Simulation summary

W5Si3 on Si(111), with segregated Mo / r²SCAN with HSE06 band edges (remark: this method failed its lab check) / electron barrier: 0.42 eV / hole barrier: 0.70 eV
RhClI2, atomically thin sheet / N12 / electron affinity: 4.3 eV
Cs2KTbCl6 [Fm-3m] / r²SCAN+rVV10 (remark: 4f levels left out) / computed band gap: 5.8 eV
tetragonal LaOF(100) covered by monoclinic HfTe3(001) / r²SCAN+rVV10 / shortest distance across: 3.67 Å / interface dipole: 0.19 eV
RbK2PuI6 [R3] / r²SCAN+U / volume: 51 Å³ per atom
cubic lanthanum aluminium oxide [Pm-3m] / GW (G0W0@r²SCAN) / computed least direct gap: 5.59 eV / quasiparticle weight at valence top: 0.78 / quasiparticle weight at conduction bottom: 0.84 / computed band gap with spin-orbit coupling: 5.31 eV / computed least direct gap with spin-orbit coupling: 5.54 eV; vs experiment: LaAlO3 (R-3c): band gap = 5.6 eV (single crystal, optical measurement); LaAlO3 (perovskite): band gap = 5.6 eV (d-state bandgap)
(H3O)LiSO4 [Pna21] / HSE06 / computed band gap: 7.7 eV
CaLaGaO4 [Pnma] / r2SCAN / powder d: 0.00 pm/V / largest d with pump and harmonic polarised alike: 0.00 pm/V